Simulation summary

[r2SCAN] NiIn₄C₂ (nickel indium carbide) (space group No. 147): cell volume per atom = 19.4 Å^3/atom
[r2SCAN] Ta₂GaB (tantalum gallium boride) (space group No. 194): cell volume per atom = 14.8 Å^3/atom
[r2SCAN+U+rVV10] K₃Mn₂I₈ (potassium manganese iodide) (space group No. 166): cell volume per atom = 42.5 Å^3/atom
[r2SCAN+rVV10] FrCl₄ (francium chloride) (space group No. 14): cell volume per atom = 32.3 Å^3/atom
[r2SCAN+rVV10] Sr₂SnI₆ (strontium tin iodide) (space group No. 12): cell volume per atom = 44.0 Å^3/atom
[r2SCAN+rVV10] KNaVSe₃ (potassium sodium vanadium selenide) (space group No. 15): cell volume per atom = 26.9 Å^3/atom
[PET-OMat-S+D3(BJ) (machine-learned potential)] layered hexagonal MgMoN₂, uniaxial [112̄0] strain of -0.8%: cell volume per atom = 9.5 Å^3/atom; vs experimental value: unstrained MgMoN2 (P63/mmc): volume 9.68 Å³/atom (298 K, diffraction)
[r2SCAN] intermetallic ZrPt₅Al (space group No. 123): cell volume per atom = 16.2 Å^3/atom
[r2SCAN] HfH₂S (space group No. 160): cell volume per atom = 10.9 Å^3/atom
[HSE06] ScV2N (space group Cmmm): cell volume per atom = 12.9 Å^3/atom
[r2SCAN] KTaF₆ (potassium tantalum fluoride) (space group No. 225): cell volume per atom = 23.6 Å^3/atom
[r2SCAN] intermetallic HfRh₃Ga₂ (space group No. 164): cell volume per atom = 14.7 Å^3/atom
[r2SCAN] intermetallic Ca₂AgIn (space group No. 123): cell volume per atom = 26.8 Å^3/atom
[PBEsol] GeH₂ (space group No. 62): cell volume per atom = 10.8 Å^3/atom
[r2SCAN] BaLaNO (space group R3m): cell volume per atom = 19.9 Å^3/atom
[r2SCAN+rVV10] W5Se6Te4 (space group P-3m1): cell volume per atom = 22.8 Å^3/atom